With r²SCAN, we obtain for RhSiB in F-43m an atomic volume of 12.7 Å3/atom.
With r²SCAN, we obtain for orthorhombic YPdSi in Pmmn an atomic volume of 18.7 Å3/atom.
With r2SCAN+rVV10, we obtain for monoclinic ordered H<sub>3</sub>O<sub>5</sub>K<sub>0.75</sub>Li<sub>0.25</sub>S in Pc an atomic volume of 11.3 Å3/atom.
Calculations on orthorhombic NaBa<sub>2</sub>GdS<sub>4</sub> in Fmm2 with r²SCAN yield an atomic volume of 29.2 Å3/atom.
Calculations on monoclinic AlI<sub>2</sub>Br in C2/m with r2SCAN+rVV10 yield an atomic volume of 39.4 Å3/atom.
With GGA-PBEsol, we obtain for rhombohedral barium metatitanate an atomic volume of 12.7 Å3/atom. Experimentally, it has a volume of 12.84 Å³/atom (diffraction).
Calculations on SrCa2N2 in P-3m1 with GGA-PBEsol yield an atomic volume of 18.1 Å3/atom.
With r²SCAN, we obtain for KBi(SO4)2 in P-3 an atomic volume of 15.4 Å3/atom.
Calculations on tetragonal BaTl<sub>4</sub> in I4/mmm with r²SCAN yield an atomic volume of 33.7 Å3/atom. In experiments on BaTl4 (C2/m), the volume is 30.98 Å³/atom (293 K, diffraction).
With GGA-PBE, we obtain for orthorhombic Na<sub>2</sub>MgSn in Cmcm an atomic volume of 29.9 Å3/atom. In the lab, Na2MgSn (P63/mmc) shows a volume of 27.85 Å³/atom (293 K, diffraction).
With GGA-PBEsol, we obtain for rhombohedral TiWGe in R3m an atomic volume of 15.7 Å3/atom.
Calculations on trigonal K<sub>2</sub>SnAs<sub>2</sub>S<sub>6</sub> in P-3 with rev-vdW-DF2 yield an atomic volume of 25.6 Å3/atom. Measurements on it find a volume of 25.59 Å³/atom (293 K, diffraction).